Computed values

r2SCAN predicts that CaY₅N₆ [No. 12] has a volume per atom of 14.8 A^3/atom.
r2SCAN shifted to the HSE06 gap predicts that orthorhombic ReO₂ has a calculated offset of the absorption onset above the band gap of 0.43 eV, a direct optical absorption onset E_onset at 10 μm⁻¹ of 1.54 eV, an absorption coefficient at 589 nm from direct transitions of 44 per μm and a η_max of an ideal 0.5 μm thick solar cell (direct transitions only) of 20.5 %.
HSE06 predicts that C14H20O8 [C2] has a calculated E_g (direct) of 6.42 eV and a calculated electronic band gap E_g with SOC included of 6.36 eV.
r2SCAN shifted to the HSE06 gap gives Ca₃ZnO₄ [No. 65] a zero-frequency electronic refractive index of 1.90, an electronic dielectric constant of 3.61, a real part of the complex refractive index at 589 nm of 1.94, a long-wavelength birefringence of 0.015, a Δn(589 nm) of 0.016 and an Abbe no. of 37.
r2SCAN predicts that ScV4Ru5 [P4/mmm] has an average partial charge on scandium by Bader partitioning of 1.48 e, an average partial charge on vanadium by Bader partitioning of 1.12 e and an average partial charge on ruthenium by Bader partitioning of -1.19 e.
PBEsol predicts that YOs₂Si₂ [No. 139] has a mean density of states in a window of roughly ±0.2 eV centred on E_F of 0.582 states/eV per atom.
r2SCAN+U gives Mg₆NiCrO₈ [No. 123] a volume per atom of 9.4 A^3/atom.
HSE06 predicts that N substituting for O (NO) in fergusonite LuNbO₄ [No. 15] (8f site at (0.25, 0.03, 0.79)) has a (3+/2+) charge transition level above the VBM of 1.16 eV and a (3+/2+) charge transition level below the CBM of 4.06 eV.
r2SCAN predicts that benavidesite (Pb₄MnSb₆S₁₄) has a volume per atom of 25.3 A^3/atom. When Pb4MnSb6S14 (P21/c) is measured, the volume is 24.42 Å³/atom (diffraction).
r2SCAN predicts that Rh₃Si₂ [No. 164] has a ρλ figure of merit along the worst transport axis of 18.4 ×10⁻¹⁶ Ω m².
r2SCAN+U predicts that KFe₂Mo₂O₁₀H₃ [No. 12] has a crystal density of 3.76 g/cm3.
r2SCAN+rVV10 gives LiZnIn₇Te₈ [No. 160] a volume per atom of 33.5 A^3/atom.